Measured properties

- UBi (Fm-3m, 8 atoms per cell, 300 K): unit cell volume (measured) 257.7 Å³